Calculated properties

Ag3Sn (I4/mmm) by r2SCAN+D3(BJ)-ATM => formation energy from the elements 0.03 eV/atom [experimental value: Ag3Sn (Pmmn): formation enthalpy = -18.76 kJ/mol, or -0.04862 eV/atom (298.15 K, solid-state EMF at 327-427 K)]
YNiB2 (Amm2) by PET-OMat-S (machine-learned potential) => formation energy from the elements -0.33 eV/atom